{"formula": "La₄FeSb₂Se₁₀", "sg": "Pbcm", "lab value": "volume 25.19 Å³/atom (293 K, diffraction)", "xc": "HSE06+D3", "remark": "D3 may have made this false", "mean atomic volume [Å3/atom]": 24.4}
{"formula": "LaRh3 on diamond(111)", "xc": "r2SCAN with HSE06 band edges", "remark": "this method failed its lab check", "Schottky barrier Φn [eV]": 4.02, "Schottky barrier Φp [eV]": 1.28}
{"formula": "Ca₅Ge₃–SiGe(110) interface", "xc": "r2SCAN with HSE06 band edges", "Schottky barrier Φn [eV]": 0.837, "Schottky barrier Φp [eV]": 0.197}
{"formula": "amorphous AlN", "case": "V on Al's site", "xc": "HSE", "remark": "this method failed its lab check in oxides; a learned potential made the glass", "site-to-site spread (1σ) of the (+2/+1) transition level above the valence band maximum [eV]": 0.28, "site-to-site spread (1σ) of the (+1/0) transition level above the valence band maximum [eV]": 0.38, "site-to-site spread (1σ) of the (0/-1) transition level above the valence band maximum [eV]": 0.41}